1. La$_{4}$Pt$_{3}$ [I$\bar{4}$3d]: PET-MAD, harmonic, on a structure that the potential relaxed and DFT didn't ratio of the lowest phonon gap's upper edge to its lower (1 if there is no gap) by a learned potential 1, zero-point energy by a learned potential 12.9 meV per atom, vibrational entropy at 298 K by a learned potential 392.0 J/(mol K)
2. Li$_{2}$BaCl$_{4}$ [I$\bar{4}$2m]: PET-MAD, harmonic (on a structure that the potential relaxed and DFT didn't) ratio of the lowest phonon gap's upper edge to its lower (1 if there is no gap) by a learned potential 1, zero-point energy by a learned potential 30.1 meV per atom, vibrational entropy at 298 K by a learned potential 250.6 J/(mol K), harmonic heat capacity at 298 K by a learned potential 163.8 J/(mol K)
3. rhombohedral PbZrO$_{3}$ [R3c]: PBEsol, harmonic ratio of the lowest phonon gap's upper edge to its lower (1 if there is no gap) by PBEsol 1.09, zero-point energy by PBEsol 50.1 meV per atom, vibrational entropy at 298 K by PBEsol 138.5 J/(mol K)
4. In$_{3}$GaSb$_{4}$ [P$\bar{4}$3m]: GGA-PBEsol mean linear thermal expansion coefficient at 300 K 5.710 10⁻⁶/K, mean Grüneisen parameter at 300 K 0.632, heat capacity at constant pressure at 300 K 193.44 J/(mol K), entropy at 298.15 K 344.72 J/(mol K)
5. Ag [Fm-3m]: PET-OMAD-S (machine-learned potential) mean linear thermal expansion coefficient at 300 K 16.89 10⁻⁶/K, mean Grüneisen parameter at 300 K 2.350, heat capacity at constant pressure at 300 K 25.11 J/(mol K), entropy at 298.15 K 40.65 J/(mol K); vs expt.: linear thermal expansion coefficient = 19 10⁻⁶/K (>99% pure), Grüneisen parameter = 2.5 (298 K, thermal expansion), heat capacity = 25.3 J/(mol K) (bulk), standard entropy = 10.21 cal/(mol K) (298 K, third-law calorimetry)
6. anatase TiO2 [I41/amd]: GGA-PBEsol mean linear thermal expansion coefficient at 300 K 4.737 10⁻⁶/K, mean Grüneisen parameter at 300 K 0.935, heat capacity at constant pressure at 300 K 56.19 J/(mol K), entropy at 298.15 K 51.69 J/(mol K); vs expt.: linear thermal expansion coefficient = 10.2 10⁻⁶/K (anatase, polycrystal), heat capacity = 56.7 J/(mol K) (anatase, 298 K), standard entropy = 50 J/(mol K) (anatase, 298.15 K); TiO2 (rutile, P42/mnm): Grüneisen parameter = 1.65 (293 K)
7. 2H-CuAlO$_{2}$: r²SCAN, harmonic, at constant volume harmonic heat capacity at 298 K by r2SCAN 70.0 J/(mol K)
8. Zn$_{4}$CsP$_{3}$ [P4/mmm, tetragonal], element: Cs: PBEsol, harmonic, at constant volume harmonic heat capacity at 298 K by PBEsol 187.2 J/(mol K)
9. YSc2UO6 [Pmc21]: PBEsol, harmonic ratio of the lowest phonon gap's upper edge to its lower (1 if there is no gap) by PBEsol 1, zero-point energy by PBEsol 56.2 meV per atom, vibrational entropy at 298 K by PBEsol 221 J/(mol K)
10. ZnIn$_{4}$Sb$_{5}$ [I$\bar{4}$]: PBEsol, quasi-harmonic to first order, at constant pressure heat capacity at constant pressure at 300 K by PBEsol 245 J/(mol K)
11. CaPb3S4 [Pm-3m]: GGA-PBEsol mean linear thermal expansion coefficient at 300 K 16.81 10⁻⁶/K, mean Grüneisen parameter at 300 K 1.935, heat capacity at constant pressure at 300 K 197.36 J/(mol K), entropy at 298.15 K 324.80 J/(mol K)
12. α-Hf: GGA-PBEsol mean linear thermal expansion coefficient at 300 K 6.426 10⁻⁶/K, mean Grüneisen parameter at 300 K 1.149, heat capacity at constant pressure at 300 K 25.17 J/(mol K), entropy at 298.15 K 44.86 J/(mol K); vs expt.: linear thermal expansion coefficient = 6 10⁻⁶/K (hcp, 273 to 373 K), Grüneisen parameter = 1, heat capacity = 25.7 J/(mol K) (hcp, 298 K, commercially pure, 0.2-3% Zr), standard entropy = 43.56 J/(mol K) (hcp, 298.15 K)
13. Pt2Al3 [P-3m1]: GGA-PBEsol lowest optical phonon at the zone centre (negative if imaginary) 110.7 cm⁻¹, mean linear thermal expansion coefficient at 300 K 9.080 10⁻⁶/K, mean Grüneisen parameter at 300 K 1.908, heat capacity at constant pressure at 300 K 115.25 J/(mol K), entropy at 298.15 K 148.40 J/(mol K)
14. Ti$_{3}$SiC$_{2}$ [P6$_{3}$/mmc]: PBEsol, quasi-harmonic to first order, at constant pressure, with the electrons' part, if any heat capacity at constant pressure at 300 K by PBEsol 112.8 J/(mol K); vs expt.: heat capacity = 110 J/(mol K) (polycrystal, 295 K)
15. Tm$_{4}$IrHg$_{3}$ [P4/mmm]: PBEsol, quasi-harmonic to first order, at constant pressure, with the electrons' part, if any heat capacity at constant pressure at 300 K by PBEsol 204.0 J/(mol K)
16. BAlP$_{2}$ [P$\bar{4}$m2]: GGA-PBEsol lowest optical phonon at the zone centre (negative if imaginary) 178.6 cm⁻¹, mean linear thermal expansion coefficient at 300 K 3.347 10⁻⁶/K, thermal expansion coefficient across the c axis at 300 K 3.366 10⁻⁶/K, thermal expansion coefficient along the c axis at 300 K 3.308 10⁻⁶/K, mean Grüneisen parameter at 300 K 0.586, heat capacity at constant pressure at 300 K 74.40 J/(mol K)